We ran r2SCAN on NiPt (P2/m) and found that its normalized volume derivative of the magnetic moment, (V/M)(dM/dV) is 0.74 and its hydrostatic bulk modulus is 219 GPa.

We ran r2SCAN on orthorhombic Fe5Si3 (Cmmm) and found that its normalized volume derivative of the magnetic moment, (V/M)(dM/dV) is 1.74 and its hydrostatic bulk modulus is 250 GPa. Measurements on Fe5Si3 (P63/mcm) find a bulk modulus of 172 GPa (Synchrotron XRD to 96 GPa).

We ran r2SCAN on tetragonal Zn4La5Ca (P4/mmm) and found that its normalized volume derivative of the magnetic moment, (V/M)(dM/dV) is 1.82 and its hydrostatic bulk modulus is 35.5 GPa.

When Ba3MgIr2O9 (P63/mmc) is calculated with r2SCAN, the normalized volume derivative of the magnetic moment, (V/M)(dM/dV) is 0.72 and the hydrostatic bulk modulus is 121 GPa.